DFT results

## ordered In0.75Al0.25As [P-4m2]
GGA-PBEsol results
remark: doubtful: the gap is so narrow that the bands may be crossed or inverted
calculated band gap: 0.09 eV

## LiMg2TcN4 [Pnma]
r²SCAN results
calculated band gap: 2.34 eV

## LiLaC2O6 [C2/c]
HSE results
calculated band gap: 6.91 eV

## scandium monoselenide (ScSe) [P63/mmc]
optB88-vdW results
calculated band gap: 0.00 eV

## Nb2WTa [Fm-3m], at the lattice parameters of TaWMo2
GGA-PBEsol results
calculated band gap: 0.00 eV

## CoMnF6 [C2]
r2SCAN+U results
calculated band gap: 1.15 eV

## inverse spinel nickel manganite [P4122]
HSE results
calculated band gap: 2.20 eV

## sodium hexafluorophosphate (NaPF6) [R-3m]
HSE results
calculated band gap: 9.48 eV

## Be2U3 [P6/mmm]
r²SCAN results
calculated band gap: 0.00 eV

## LiBeP [F-43m]
GW (G0W0 from r2SCAN) results
calculated band gap: 2.16 eV

## calcium niobium oxynitride (CaNbO2N) [Cc]
HSE results
calculated band gap: 3.20 eV
experiment: CaNbO2N (Pnma): optical gap 1.9 eV (powder, diffuse reflectance onset)

## zinc-blende indium phosphide
GW (G0W0 from PBE) results
calculated band gap: 1.29 eV
experiment: band gap 1.35 eV (sphalerite, at Γ)

## Ti4B5O [Cmcm]
r²SCAN results
calculated band gap: 0.00 eV

## Cu2CoC3N3 [Cmc21]
r²SCAN results
calculated band gap: 0.84 eV

## Ba3GeO [P63/m]
HSE results
calculated band gap: 1.13 eV
experiment: Ba3GeO (Pnma): optical gap 0.58 eV (at an unstated temperature, by diffuse reflectance, on a polycrystal)

## Fe2Mo3N6 [P6322]
r²SCAN results
calculated band gap: 0.00 eV

## TaRhO4 [P-421m]
r2SCAN+rVV10 results
calculated band gap: 1.54 eV

## Pb2OF2 [Ibam]
r2SCAN+rVV10 results
calculated band gap: 3.07 eV

## Cu2O [Pn-3m]
HSE results
calculated band gap: 2.10 eV
experiment: band gap 2.1 eV (cuprite)

## alpha-magnesium chloride, atomically thin sheet, 1-layer slab
HSE06@PBE results
calculated band gap: 7.45 eV
experiment: bulk MgCl2 (R-3m): band gap 9.2 eV

## CrGe2Se3 [Immm]
optB88-vdW results
calculated band gap: 0.00 eV

## hexagonal cadmium selenide
PBE0 results
calculated band gap: 2.05 eV
experiment: band gap 1.74 eV (hexagonal)

## CuB5Se4 [I-4]
r²SCAN results
calculated band gap: 1.47 eV

## mercuric sulfate (HgSO4) [Pmn21]
HSE results
calculated band gap: 3.25 eV
experiment: band gap 4.13 eV (298 K, UV-Vis-NIR transmittance)